Simulation summary

Hf2NbCN2 (P-3m1) by RPBE (remark: doubtful: it includes the strain energy of another functional's geometry) -> formation energy -1.26 eV/atom
Li3BSe3 (P6_3/m) by PBE -> formation energy -0.86 eV/atom
TaAl (P-3m1) by r2SCAN (remark: doubtful: it includes the strain energy of another functional's geometry) -> formation energy -0.03 eV/atom [measured: TaAl (phase not stated): formation enthalpy = -19.2 kcal/mol (298 K)]
trigonal yttrium oxide fluoride by r2SCAN -> formation energy -4.21 eV/atom [measured: formation enthalpy = -1235 kJ/mol (powder, 298 K, oxide melt drop solution calorimetry)]
TiGa2Si (I4/mmm) by r2SCAN -> formation energy -0.29 eV/atom
AgGaSiSe4 (I-4) by r2SCAN+rVV10 -> formation energy -0.51 eV/atom
Ag2RuNbO6 (C2) by r2SCAN -> formation energy -1.42 eV/atom
VNbCN (R3m) by MACE-MPA-0 (machine-learned potential) -> formation energy -0.74 eV/atom